DFT results

Within r2SCAN meta-GGA, Ca10Mn2N7 (P-3m1) is found to have a largest site-resolved magnetic moment of 3.42 μ_B, a saturation magnetization of 0.00 T, a Fermi-level spin polarization magnitude of 0.0 % and an energy change from FM to the most stable non-FM ordering of -469 meV per magnetic atom.
hexagonal delafossite copper scandium oxide was studied in PET-OMAD-S (machine-learned potential), where its bulk modulus equals 143 GPa.
Experiment gives NaF (Fm-3m) a shear modulus of 31 GPa (rocksalt), a Young's modulus of 77 GPa (polycrystal, 298 K), a C11 of 96.8 GPa (NaCl structure), a C12 of 24.59 GPa (single crystal, 300 K), a C44 of 28.1 GPa (295 K) and a Poisson's ratio of 0.24. villiaumite (sodium fluoride) was studied in PET-OMAD-S (machine-learned potential), where its GH equals 31.29 GPa, its Young's modulus E in the Hill approximation equals 76.53 GPa, its elastic tensor component C11 equals 97.92 GPa, its elastic tensor component C12 equals 20.11 GPa, its elastic tensor component C44 equals 27.04 GPa and its Poisson's ratio (Hill) equals 0.223.
As measured, unstrained CaF2 (fluorite, Fm-3m) has a band gap of 12.0 eV. fluorite calcium difluoride (-1% biaxial strain in the (001) plane) was studied in GW (G0W0 from PBE), where its calculated band-gap energy equals 10.64 eV.
VNbN2 (P-6m2) was studied in DFT-LDA, where its volume per atom equals 9.3 Å³ per atom.
Within r²SCAN+rVV10, NbI4 (niobium(IV) iodide) (P-1) (no spin) is found to have a volume per atom of 36.4 Å³ per atom.
Within DFT (PBE), MgZr2Be2 (P4/mbm) is found to have a net spin moment of 0.00 μB per atom.
Within r²SCAN+rVV10, for the best-conducting or the mean polarisation, Hg4BClF3 (Pm) is found to have a lowest plasmon energy (best-conducting or mean polarization) of 4.95 eV.